Simulation summary

DFT (PBEsol) gives HfRhCoAl (P4mm) (using the TiRhCoAl cell parameters) a (ρλ)_c of 16.24 10⁻¹⁶ Ω m².
HSE06 hybrid DFT gives KCuZrSe3 (Cmcm) a calculated smallest direct band-gap energy Eg,dir of 1.00 eV. Experiment gives KCuZrSe3 (Cmcm) a band gap of 0.9 eV (powder, diffuse reflectance).
r2SCAN+U+rVV10 gives CaMn2O4 (P2_1/m) a spontaneous magnetization of 0.00 T and a ferromagnetic stabilization energy relative to the lowest competing magnetic order of -50.8 meV per magnetic atom.
r2SCAN+rVV10 gives MoS3 (P-1) a maximum magnetic moment on an individual atom of 0.76 μB, a spontaneous magnetization of 0.00 T and a ferromagnetic stabilization energy relative to the lowest competing magnetic order of -202 meV per magnetic atom.
rev-vdW-DF2 predicts that Si3I3Cl5 (P1) has a calculated smallest direct band-gap energy Eg,dir of 1.74 eV.
DFT (PBEsol) gives delafossite PtCoO2 (+3% (0001) biaxial strain) a calculated energy band gap of 0.00 eV. As measured, unstrained PtCoO2 (delafossite 3R, R-3m) has a band gap of 0 eV (metallic, no gap).
optB86b-vdW predicts that Hg3(BF4)F (I-4) has a calculated energy band gap of 2.04 eV.
r2SCAN meta-GGA gives Sr2SiP4 (I-42d) a DOS effective mass of electrons mde of 2.581 m_0, a lightest principal electron mass of 0.59 m_0, a largest principal value of the conduction-band effective mass tensor of 1.18 m_0, an interband spacing to the next-higher band at the electron band edge of 0.89 eV, a hole density-of-states effective mass of 3.631 m_0 and a smallest principal effective mass of holes of 1.175 m_0.
DFT (PBEsol) predicts that A15 trichromium silicide has a volume of 11.1 Å³ per atom. When it is measured, the volume is 11.81 Å³/atom (diffraction).
DFT (PBE) predicts that kyanite (Al2SiO5) ([001] axis strained uniaxially by +2%) has a directionally averaged hole effective mass (harmonic mean) of 2.474 m_0, an E_strained − E_unstrained of 3.126 meV atom⁻¹ and a uniaxial stress (tension positive) of 5.509 GPa.
r2SCAN meta-GGA gives elpasolite Cs2KGaF6 a calculated smallest direct band-gap energy Eg,dir of 7.36 eV.
r2SCAN, for the best-conducting or the mean polarisation predicts that Sc2ZrS4 (P4/mmm) has a lowest plasmon energy ħω_p (highest-conductivity or averaged polarization) of 19.76 eV.
DFT (PBEsol) gives the (11-20) surface of CdBe4S3Se2 (R3m) (3.6 Å film) a surface ionization energy of 6.46 eV.
r2SCAN meta-GGA gives Li6Zn5O8 (Pmm2) a volumetric mass density of 4.29 g/cm3, an energy relative to the most stable decomposition products of 25 meV atom⁻¹ and a cohesive energy of 3.87 eV atom⁻¹.
HSE06 hybrid DFT gives caesium perchlorate (I4_1/amd) a formation energy of -0.65 eV atom⁻¹. As measured, CsClO4 (orthorhombic, Pnma) has a formation enthalpy of -103.86 kcal/mol (298 K).
HSE06 hybrid DFT gives CaCuBi (P6_3mc) a calculated energy band gap of 0.16 eV.
DFT (PBE) predicts that Ti2Si (Pnma) has a magnetic moment per atom of 0.00 μB per atom.
DFT (PBE) gives PbSe (Pm-3m) a magnetic moment per atom of 0.00 μB per atom.
G0W0 with spin-orbit coupling gives HgCdCr2O8 (C2/m) a calculated energy band gap of 3.45 eV.
DFT (PBE) predicts that RbBiO2 (R-3m) has a calculated lowest direct bandgap of 1.647 eV.
r2SCAN meta-GGA gives Ni2RhPtZn4 (I4/mmm) a volume of 12.6 Å³ per atom.
a fit to the RPA's screening (on r2SCAN's bands) gives magnesium thioindate (I-4) a range-separation parameter of the model dielectric function of 1.20 Å⁻¹.
r2SCAN+U gives inverse spinel manganese cobaltite (Imma) a volumetric mass density of 5.56 g/cm3.
r2SCAN, of the electrons alone, at long wavelengths predicts that Ba(N3)Cl (P2_1/m) has a n_max − n_min of 0.332 and a RI of 1.769.